PdRb4Cs3P2 (space group Cmcm, No. 63) was studied in r2SCAN, where its ΔHf equals -0.29 eV atom⁻¹. As measured, MgBr2 (P-3m1) has a band gap of 8.2 eV. Within r2SCAN+rVV10, MgBr2 (space group P-3m1) is found to have a computed electronic band gap of 5.12 eV. Within PBEsol, Ti2TaRu3 (space group P4/mmm) is found to have a ρλ along the c-axis of 15.95 10⁻¹⁶ Ω m², a Poisson's ratio (Hill) of 0.318, a polycrystalline P-wave velocity of 5.860 km s⁻¹, a shear sound speed (polycrystalline) of 3.027 km s⁻¹ and an elastic-constant Debye temperature TD of 413.1 K. Fe4K3O8 (space group P-4, No. 81) was studied in r2SCAN+U, where its cell volume per atom equals 16.3 Å3/atom. Tl3SbSe3 (space group P213, No. 198) was studied in HSE06, where its computed direct gap Eg^dir equals 1.68 eV. Within PBEsol+DMFT at 600 K with a fixed double counting, paramagnetic, CrTiAs (space group P-62m, No. 189) (double counting: fixed, kelvin: 600) is found to have a charge gap of the paramagnetic DMFT solution of 0.0 eV, a DFT+DMFT mass enhancement factor of 2.5, a γ per formula unit (DMFT) of 16.4 mJ/(mol K²), a long-time local moment from DMFT of 1.5 Bohr magnetons and an instantaneous local moment from dynamical mean-field theory of 2.51 Bohr magnetons. When FeB (Pnma) is measured, the density is 6.75 g/cm³. Within r2SCAN, B27 iron monoboride is found to have a crystallographic density Dx of 6.79 g/cc and a density of states at the Fermi energy of 0.53 per eV per atom. Experimentally, HoGa2 (P6/mmm) has a volume of 20.51 Å³/atom (diffraction). Within r2SCAN, HoGa2 (holmium digallide) (space group P6/mmm, No. 191) is found to have a cell volume per atom of 20.4 Å3/atom. WOSeCl6 (space group C2) was studied in r2SCAN+rVV10, where its cell volume per atom equals 25.1 Å3/atom. Within PBEsol, CSi2 (space group I-4m2, No. 119) is found to have a crystallographic density Dx of 2.925 g/cc, a mean nearest-neighbour (NN) spacing of 1.983 Å, a unit-cell parameter a of 3.239 Å, a unit cell dimension c of 14.76 Å and a C-site bond length averaged over the 4 nearest neighbours of 1.925 Å. MoCl4 (space group P2/c) (double counting: following, kelvin: 600) was studied in PBEsol+DMFT at 600 K, paramagnetic, where its PM-phase electronic gap within DMFT equals 0.0 eV, its DFT+DMFT mass enhancement factor equals 3.8, its γ per formula unit (DMFT) equals 47.7 mJ/(mol K²), its largest PM-state long-lived site magnetic moment along one axis calculated with DMFT equals 1.9 Bohr magnetons and its maximum root-mean-square z component of the instantaneous local moment in DMFT equals 2.29 Bohr magnetons. In the lab, unstrained SiC (F-43m) shows a volume of 10.35 Å³/atom (diffraction). 3C-silicon carbide ([110] axis strained uniaxially by -1%) was studied in LDA, where its cell volume per atom equals 10.0 Å3/atom. In experiments on unstrained BeTe (zinc blende, F-43m), the band gap is 2.8 eV (300 K, indirect, optical reflection). zinc-blende beryllium telluride (+1.5% (001) biaxial strain) was studied in HSE06@PBE, where its computed electronic band gap equals 2.39 eV. ZnHg2Li2 (space group P4/m, No. 83) was studied in r2SCAN, where its cell volume per atom equals 17.3 Å3/atom. TiAlCN (space group R3m, No. 160) was studied in MACE-MPA-0 (machine-learned potential), where its arithmetic mean of the Voigt and Reuss shear moduli equals 112.9 GPa, its Young's modulus (Voigt–Reuss–Hill average) equals 289.7 GPa, its elastic tensor component C11 equals 427.9 GPa, its elastic tensor component C12 equals 148.4 GPa, its elastic tensor component C13 equals 84.20 GPa and its elastic tensor component C33 equals 512.2 GPa. Within DD-RSH-CAM with spin-orbit coupling, Hg2BrCl (space group I4mm, No. 107) is found to have a computed DD-RSH-CAM direct–fundamental gap difference Eg,dir − Eg of 0.72 eV.